When AmCe3O14Zr4 in R-3m is calculated with r2SCAN+U, the net magnetization is 0.34 T.
When Cd3Hg2S4Te in Imm2 is calculated with HSE, the a-axis lattice constant is 4.280 Å, the b-axis lattice constant is 4.285 Å, the c-axis lattice parameter is 29.91 Å, the mass density is 6.020 g cm⁻³, the mean nearest-neighbor separation is 2.589 Å and the min. internuclear distance is 2.561 Å.
We ran r²SCAN on Al3Mo12Ni in Pmmm and found that its volume-normalised absorption cross-section of a small spherical particle in water over 400–700 nm is 9.0 μm²/μm³ and its volume-normalised absorption cross-section of a small spherical particle in water over 700–1350 nm is 3.1 μm²/μm³.
We ran r²SCAN on Ca2CuRh3O8 in Cm (remark: without LO-TO splitting) and found that its highest-frequency Γ mode without LO–TO splitting is 620 cm⁻¹.
We ran optB86b-vdW on KSbSe2 in P-1 and found that its average volume per atom is 30.3 Å3/atom. When KSbSe2 (P-1) is measured, the volume is 30.48 Å³/atom (diffraction).
When F6In2Mn in P-1 is calculated with r2SCAN+U and HSE06, the high-frequency dielectric constant is 3.01, the ionic permittivity is 10.1, the refractive index is 1.73, the birefringence Δn is 0.199, the reflectance in the transparent region below the gap is 0.072 and the α_e is 11.9 Å³ per formula unit.
When Ba2In2O5 in C2/m is calculated with r2SCAN+SOC, the SOC-induced valence-band spin splitting is 0.00 meV, the valence-band spin-splitting coefficient α is 0.00 eV Å, the conduction-electron spin splitting is 0.00 meV and the conduction-band spin-splitting constant α is 0.00 eV Å.
When Ru3RhGa4 in Pmmm is calculated with r²SCAN, the principal EFG component V_zz at the Rh site is 3.24 ×10²¹ V/m² and the asymmetry parameter η of the Rh EFG tensor is 0.20.
When Pd2SrZr in P4/mmm is calculated with rev-vdW-DF2, the lowest optical-branch frequency at the BZ center (negative for an imaginary mode) is 65.66 cm⁻¹.
We ran r²SCAN on the (110) surface of SrCaS2 in P4/mmm and found that its E_surf is 0.45 J m⁻².
We ran r²SCAN on the Mössbauer signal from 121Sb nuclei in O8P2SbV in P21/m and found that its antimony isomer shift referenced to InSb is -8.25 mm/s, its e²qQ for Sb is 11.92 mm/s, its principal EFG component V_zz at the Sb site is -27.2 ×10²¹ V/m² and its asymmetry parameter η of the Sb EFG tensor is 0.28.
We ran r²SCAN on 6H-BaO3Tc in P63/mmc and found that its formation energy per atom is -2.43 eV per atom.